Computed values

Compound & Symmetry & Case & Method & Remark & Result & experimental value \\
\hline
IrNi$_3$Se$_8$ & P$\bar{3}$m1 & 2D form, number of layers: 3 & r2SCAN+D3(BJ) & - & energy of cleavage 0.66 J/m² & - \\
Ti5ON4 & Immm & - & r²SCAN & - & plasma frequency ω$_p$ 7.06 eV; rms band velocity at the Fermi level 6.04 ×10⁵ m/s; product of resistivity and mean free path 6.18 ×10⁻¹⁶ Ω m²; plasma frequency along the direction where it is lowest 6.52 eV; maximum plasma frequency 7.75 eV; ρλ along the most favorable axis 5.29 ×10⁻¹⁶ Ω m² & - \\
Zr$_2$CoRh & Pmn2$_1$ & - & r2SCAN + SOC & - & orbital magnetic moment of cobalt with spins along the b axis 0.039 μB; orbital magnetic moment of rhodium with spins along the b axis 0.000 μB; m$_L$(Rh) with spins along the c direction 0.003 μB & - \\
Sc$_2$V$_3$O$_6$ & Pnma & - & r2SCAN+U & - & shear elastic modulus 93 GPa; modulus of elasticity 233 GPa & - \\
NiCu$_2$Zn & P4/mmm & - & r²SCAN & - & shear elastic modulus 69.7 GPa; modulus of elasticity 184 GPa; Poisson coefficient 0.32; volumetric mass density 9.06 g/cm³; modulus of hydrostatic compression 167 GPa; elastic anisotropy (universal index) 1.5 & - \\
Sn$_3$Ge$_7$ & I$\bar{4}$m2 & - & PET-OMat-S (machine-learned potential) & - & c$_{44}$ 32.06 GPa; Poisson's ratio (Hill) 0.258; H$_V$ (empirical estimate) 4.145 GPa; v$_L$ (polycrystal) 4.024 km/s; S-wave velocity of the polycrystalline material 2.297 km/s; Debye temperature Θ$_D$ from the average sound velocity 251.5 K & - \\
Li$_4$MgReO$_6$ & C2 & - & r²SCAN & - & Néel point 41 K; mean-field critical temperature 58 K; Weiss constant θ 29 K; bandwidth of spin-wave excitations 51 meV; spin-wave velocity v$_{sw}$ (maximum) 8.5 km/s; velocity of the slowest spin waves 3.1 km/s & Li4MgReO6 (C2/m): Curie-Weiss temperature -166 K \\
PdCuAs6 & C2/m & - & r²SCAN & - & minimum As–As interatomic distance 2.47 Å; closest Cu–As contact distance 2.50 Å; closest Pd–As contact distance 2.53 Å & - \\
4H-SiC & P6$_3$mc & phosphorus–germanium complex ($\mathrm{P_{Si}}$–$\mathrm{Ge_{Si}}$) & HSE & - & μ$_{spin}$(q = +1) 0 μB & - \\
Sr$_3$Mg$_4$Ga$_4$ & Immm & - & r²SCAN & - & elastic stiffness constant C$_{11}$ 66.2 GPa; elastic stiffness constant C$_{12}$ 31.5 GPa; elastic stiffness constant C$_{13}$ 24.5 GPa; elastic stiffness constant C$_{22}$ 60.5 GPa; elastic stiffness constant C$_{23}$ 17.4 GPa; elastic stiffness constant C$_{33}$ 80.5 GPa & - \\
LiInSi$_2$O$_6$ clinopyroxene & - & - & r2SCAN+rVV10 & - & average volume per atom 11.2 Å^3/atom & volume 11.19 Å³/atom (diffraction) \\
chalcopyrite Ga$_2$AsP & - & hydrogen interstitial ($\mathrm{H_{i}}$) & HSE & - & (+/-) transition level above the valence band 1.14 eV; (+/-) transition level below the conduction band 0.91 eV & - \\
La2ZnSnS5 & Cmc21 & - & r2SCAN shifted to the HSE06 gap & - & theoretical excess of the optical onset over the energy gap 0.60 eV; direct absorption onset at α = 10 μm⁻¹ 2.54 eV; absorption coefficient at 589 nm from direct transitions 2.0 per μm; photovoltaic efficiency limit of a 0.5 μm film from direct optical transitions 18.2 % & - \\
Fd$\bar{3}$m ZrMo$_2$ (110)/Fm$\bar{3}$m CdF$_2$ (110) junction & - & - & r2SCAN+rVV10 & this method failed a lab check: work of separation & work of separation 3.09 J/m² & - \\
ZrAsO4 & Cm & at 300 K & r²SCAN & - & κ$_L$ 4.4 W m-1 K-1; phonon thermal conductivity of the isotopically pure crystal 4.4 W m-1 K-1; lattice thermal conductivity at a crystallite size of 100 nm 3.2 W m-1 K-1; thermal diffusivity α (lattice only) 2.1 mm²/s; volumetric specific heat at constant volume 2.07 MJ/(m³ K); heat-capacity-weighted phonon–phonon linewidth in per cent of frequency 2.4 & - \\
LiPd$_2$Al$_4$ & Fd$\bar{3}$m & - & r²SCAN & - & theoretical E$_{gap}$ 0.00 eV & - \\
MgSeO$_4$ & Cmcm & lithium atom occupying a magnesium lattice site ($\mathrm{Li_{Mg}}$) & DD-RSH-CAM & further charges may be stable & (0/-) acceptor level above the valence band 2.82 eV; (0/-) acceptor level below the conduction band 5.24 eV & - \\
CaMn$_2$PuO$_6$ & Cm & - & r2SCAN+U & - & saturation magnetization 1.25 T; spin polarisation at the Fermi level 100 % & - \\
BaO3 & Aea2 & at 5 GPa & MACE-MPA-0 (machine-learned potential) & doubtful: it relaxed to a cell whose proportions differ from the given one's by over 8% & lowest zone-center optical phonon frequency (negative if imaginary) 43.88 cm⁻¹ & - \\
olivine-type BeAl$_2$O$_4$ & - & - & HSE & - & HSE06 bulk modulus 238 GPa; shear modulus (HSE06) 163 GPa; Young's modulus E from the HSE06 hybrid functional 397 GPa & bulk modulus 242 GPa (chrysoberyl, single crystal, isothermal, pressure derivative assumed 4, static compression), shear modulus 160 GPa (single crystal, aggregate average of measured single-crystal elastic constants), Young's modulus 451 GPa (alexandrite) \\
K1 P3 Zn4 & R-3m & O replacing P, site 6c at 0 0 0.27 & HSE & further charges may be stable & (+/-) transition level above the valence band 1.10 eV; (+/-) transition level below the conduction band 0.09 eV & - \\
Ag2GaAlTe4 & I-4 & - & r2SCAN+rVV10 and r2SCAN & - & maximum longitudinal piezoelectric coefficient e$_{33}$* 0.07 C m⁻²; largest longitudinal piezoelectric modulus d 1.6 pC/N; maximum shear piezoelectric response d$_{shear}$ 4.6 pC/N; magnitude of d$_h$ 0.0 pC/N; highest longitudinal piezoelectric coefficient g 17.2 mV m/N; largest electromechanical coupling k_t² 0.1 % & - \\
TaMo$_3$S$_4$Se$_2$Te$_2$ & P3m1 & - & rVV10 & - & lowest zone-center optical phonon frequency (negative if imaginary) 15.08 cm⁻¹ & - \\
YSc4O & Cmcm & - & r²SCAN & - & temperature coefficient of resistance (TCR) at room temperature 0.36 % per K; electrical resistivity at 77 K 18 μΩ cm; resistivity of a 8 nm nanowire along the most favorable of the three axes at room temperature 87 μΩ cm; current-weighted electron mean free path at room temperature 2.2 nm; τ$_{Drude}$ (300 K) 8.5 fs; electronic thermal conductivity LσT at room temperature (Wiedemann–Franz) 6.5 W m-1 K-1 & - \\